With r2SCAN shifted to the HSE06 gap, we obtain for orthorhombic Y3GaS6 (Cmc21, #36) a refractive index at long wavelengths of 2.41, an electronic permittivity of 5.80, a refractive index at 589 nm of 2.53, a birefringence at long wavelengths of 0.052, a birefringence at 589 nm of 0.060 and a Abbe number of 15. With r2SCAN+rVV10 shifted to the HSE06 gap, we obtain for monoclinic Sb3SBr7 (Cm, #8) a refractive index at long wavelengths of 2.43, an electronic permittivity of 5.90, a refractive index at 589 nm of 2.64, a birefringence at long wavelengths of 0.193, a birefringence at 589 nm of 0.252 and an onset of direct absorption at 1 per μm of 2.84 eV. With r2SCAN shifted to the HSE06 gap, we obtain for α-Y2Si2O7 (P-1) a refractive index at long wavelengths of 1.77, an electronic permittivity of 3.13, a refractive index at 589 nm of 1.79, a birefringence at long wavelengths of 0.028, a birefringence at 589 nm of 0.029 and a Abbe number of 63. In the lab, Y2Si2O7 (phase not stated) shows a refractive index of 1.744 (at 589 nm, greatest principal value). With r2SCAN+U shifted to the HSE06 gap, we obtain for trigonal MgFeNpO6 (P-31c, #163) a refractive index at long wavelengths of 2.37, an electronic permittivity of 5.62, a refractive index at 589 nm of 2.52, a birefringence at long wavelengths of 0.099, a birefringence at 589 nm of 0.109 and an onset of direct absorption at 1 per μm of 2.70 eV. Calculations on 4H-SiC (P63mc, #186) with r2SCAN shifted to the HSE06 gap yield a refractive index at long wavelengths of 2.50, an electronic permittivity of 6.25, a refractive index at 589 nm of 2.57, a birefringence at long wavelengths of 0.043, a birefringence at 589 nm of 0.051 and a Abbe number of 31. When it is measured, the refractive index is 2.6 (4H) and the electronic permittivity is 6.78 (4H, along c). When SiC (4-layer polytype, P63mc) is measured, the size of the birefringence is 0.0543 (doped, at 584 nm, interference fringes in a prism). With r2SCAN shifted to the HSE06 gap, we obtain for orthorhombic Y4O4S3 (Amm2, #38) a refractive index at long wavelengths of 2.30, an electronic permittivity of 5.28, a refractive index at 589 nm of 2.41, a birefringence at long wavelengths of 0.487, a birefringence at 589 nm of 0.634 and a Abbe number of 15. With r2SCAN shifted to the HSE06 gap, we obtain for monoclinic KScH2As2O8 (C2/c, #15) a refractive index at long wavelengths of 1.64, an electronic permittivity of 2.68, a refractive index at 589 nm of 1.65, a birefringence at long wavelengths of 0.055, a birefringence at 589 nm of 0.057 and a Abbe number of 52. Calculations on monoclinic Na2CeVO4 (P2/m, #10) with r2SCAN+U shifted to the HSE06 gap yield a refractive index at long wavelengths of 2.22, an electronic permittivity of 4.92, a refractive index at 589 nm of 2.92, a birefringence at long wavelengths of 0.651, a birefringence at 589 nm of 1.696 and an onset of direct absorption at 1 per μm of 1.89 eV. Calculations on triclinic OsBr5Cl (P-1, #2) with r2SCAN+rVV10 shifted to the HSE06 gap yield a refractive index at long wavelengths of 3.15, an electronic permittivity of 9.95, a refractive index at 589 nm of 3.25, a birefringence at long wavelengths of 1.490, a birefringence at 589 nm of 1.821 and an onset of direct absorption at 1 per μm of 0.79 eV. Calculations on Sr3PbF8 (I4/mmm) with r2SCAN shifted to the HSE06 gap + SOC yield a refractive index at long wavelengths of 1.57, an electronic permittivity of 2.46, a refractive index at 589 nm of 1.58, a birefringence at long wavelengths of 0.000, a birefringence at 589 nm of 0.000 and a Abbe number of 53. With r2SCAN+rVV10 shifted to the HSE06 gap, we obtain for triclinic C20H24CuN2O4 (P-1, #2) a refractive index at long wavelengths of 1.73, an electronic permittivity of 2.99, a refractive index at 589 nm of 1.76, a birefringence at long wavelengths of 0.308, a birefringence at 589 nm of 0.342 and a Abbe number of 30. Calculations on monoclinic SrTiSi2O7 (C2, #5) with r2SCAN shifted to the HSE06 gap yield a refractive index at long wavelengths of 1.85, an electronic permittivity of 3.42, a refractive index at 589 nm of 1.89, a birefringence at long wavelengths of 0.039, a birefringence at 589 nm of 0.042 and a Abbe number of 31. With r2SCAN shifted to the HSE06 gap, we obtain for LiTbP4O12 (C2/c) a refractive index at long wavelengths of 1.61, an electronic permittivity of 2.58, a refractive index at 589 nm of 1.62, a birefringence at long wavelengths of 0.028, a birefringence at 589 nm of 0.029 and a Abbe number of 81. With r2SCAN shifted to the HSE06 gap, we obtain for Li2RaMg(PO4)2 (P-3) a refractive index at long wavelengths of 1.64, an electronic permittivity of 2.68, a refractive index at 589 nm of 1.65, a birefringence at long wavelengths of 0.013, a birefringence at 589 nm of 0.014 and a Abbe number of 80. With r2SCAN+rVV10 shifted to the HSE06 gap, we obtain for Rb4PtP2 (R-3m) a refractive index at long wavelengths of 2.49, an electronic permittivity of 6.22, a birefringence at long wavelengths of 0.988, a birefringence at 589 nm of 5.744 and an onset of direct absorption at 1 per μm of 1.10 eV. With r2SCAN shifted to the HSE06 gap, we obtain for orthorhombic KCe2CuS4 (Cmcm, #63) a refractive index at long wavelengths of 2.24, an electronic permittivity of 5.00, a refractive index at 589 nm of 2.37, a birefringence at long wavelengths of 0.114, a birefringence at 589 nm of 0.127 and an onset of direct absorption at 1 per μm of 2.73 eV. Calculations on monoclinic CsNbBr6 (C2/c, #15) with r2SCAN+rVV10 shifted to the HSE06 gap yield a refractive index at long wavelengths of 2.27, an electronic permittivity of 5.15, a refractive index at 589 nm of 2.66, a birefringence at long wavelengths of 0.053, a birefringence at 589 nm of 0.168 and an onset of direct absorption at 1 per μm of 2.43 eV. Calculations on C20H24N2O6 (P-1) with r2SCAN+rVV10 shifted to the HSE06 gap yield a refractive index at long wavelengths of 1.78, an electronic permittivity of 3.18, a refractive index at 589 nm of 1.85, a birefringence at long wavelengths of 0.511, a birefringence at 589 nm of 0.631 and a Abbe number of 13. With r2SCAN shifted to the HSE06 gap + SOC, we obtain for monoclinic Bi2SbS4I (C2/m, #12) a refractive index at long wavelengths of 3.92, an electronic permittivity of 15.4, a refractive index at 589 nm of 4.21, a birefringence at long wavelengths of 0.597, a birefringence at 589 nm of 0.715 and an onset of direct absorption at 1 per μm of 0.88 eV. With r2SCAN+U shifted to the HSE06 gap, we obtain for Bi2MgVO6 (P21/c) a refractive index at long wavelengths of 2.43, an electronic permittivity of 5.90, a refractive index at 589 nm of 2.56, a birefringence at long wavelengths of 0.110, a birefringence at 589 nm of 0.135 and an onset of direct absorption at 1 per μm of 2.75 eV. With r2SCAN+rVV10 shifted to the HSE06 gap, we obtain for monoclinic KZnAsSe3 (P21/m, #11) a refractive index at long wavelengths of 2.87, an electronic permittivity of 8.21, a refractive index at 589 nm of 3.47, a birefringence at long wavelengths of 0.599, a birefringence at 589 nm of 1.260 and an onset of direct absorption at 1 per μm of 2.15 eV. With r2SCAN shifted to the HSE06 gap + SOC, we obtain for trigonal LaBiO2S (P3m1, #156) a refractive index at long wavelengths of 2.59, an electronic permittivity of 6.70, a refractive index at 589 nm of 2.78, a birefringence at long wavelengths of 0.046, a birefringence at 589 nm of 0.052 and a Abbe number of 10. With r2SCAN shifted to the HSE06 gap, we obtain for rhombohedral Ba2AlTeO6 (R-3m, #166) a refractive index at long wavelengths of 1.98, an electronic permittivity of 3.94, a refractive index at 589 nm of 2.03, a birefringence at long wavelengths of 0.022, a birefringence at 589 nm of 0.023 and a Abbe number of 31. With r2SCAN+U shifted to the HSE06 gap, we obtain for orthorhombic TlCo2PaO6 (Cmcm, #63) a refractive index at long wavelengths of 2.07, an electronic permittivity of 4.29, a refractive index at 589 nm of 2.17, a birefringence at long wavelengths of 0.313, a birefringence at 589 nm of 0.385 and a Abbe number of 13. Calculations on CsScO2 (I-42d) with r2SCAN shifted to the HSE06 gap yield a refractive index at long wavelengths of 1.80, an electronic permittivity of 3.23, a refractive index at 589 nm of 1.83, a birefringence at long wavelengths of 0.021, a birefringence at 589 nm of 0.022 and a Abbe number of 37. With r2SCAN shifted to the HSE06 gap, we obtain for defect chalcopyrite ZnAl2Se4 a refractive index at long wavelengths of 2.38, an electronic permittivity of 5.65, a refractive index at 589 nm of 2.50, a birefringence at long wavelengths of 0.002, a birefringence at 589 nm of 0.005 and a Abbe number of 16. Calculations on monoclinic Sr2Nb2O7 (C2/m, #12) with r2SCAN shifted to the HSE06 gap yield a refractive index at long wavelengths of 1.82, an electronic permittivity of 3.30, a refractive index at 589 nm of 1.85, a birefringence at long wavelengths of 0.052, a birefringence at 589 nm of 0.053 and a Abbe number of 35. Measurements on Sr2Nb2O7 (Cmc21) find a refractive index of 2.17 (at 589 nm, greatest principal value). With r2SCAN+U shifted to the HSE06 gap, we obtain for tetragonal Ra2CoF6 (I4/mmm, #139) a refractive index at long wavelengths of 1.60, an electronic permittivity of 2.56, a refractive index at 589 nm of 1.61, a birefringence at long wavelengths of 0.002, a birefringence at 589 nm of 0.002 and a Abbe number of 83. Calculations on Cs2MnSnTe4 (Fddd) with r2SCAN+rVV10 shifted to the HSE06 gap yield a refractive index at long wavelengths of 2.47, an electronic permittivity of 6.12, a refractive index at 589 nm of 2.92, a birefringence at long wavelengths of 0.230, a birefringence at 589 nm of 0.345 and an onset of direct absorption at 1 per μm of 1.73 eV. Calculations on monoclinic Ag3Sb2F18 (P21/c, #14) with r2SCAN+rVV10 shifted to the HSE06 gap yield a refractive index at long wavelengths of 1.76, an electronic permittivity of 3.09, a refractive index at 589 nm of 1.90, a birefringence at long wavelengths of 0.296, a birefringence at 589 nm of 0.437 and an onset of direct absorption at 1 per μm of 2.47 eV. Calculations on Sn(SCN)2 (P-1) with r2SCAN+rVV10 shifted to the HSE06 gap yield a refractive index at long wavelengths of 2.23, an electronic permittivity of 4.95, a refractive index at 589 nm of 2.37, a birefringence at long wavelengths of 0.531, a birefringence at 589 nm of 0.694 and a Abbe number of 10. With r2SCAN+U+rVV10 shifted to the HSE06 gap, we obtain for monoclinic K2PbVCl8 (P2/m, #10) a refractive index at long wavelengths of 1.95, an electronic permittivity of 3.79, a refractive index at 589 nm of 2.14, a birefringence at long wavelengths of 0.172, a birefringence at 589 nm of 0.313 and an onset of direct absorption at 1 per μm of 1.39 eV.